Calculated properties

According to r2SCAN, the Yb-Ga compound YbGa2 (P63/mmc, #194) has a volume of 20.1 Å³ per atom. Experimentally, it has a volume of 20.60 Å³/atom (293 K, diffraction).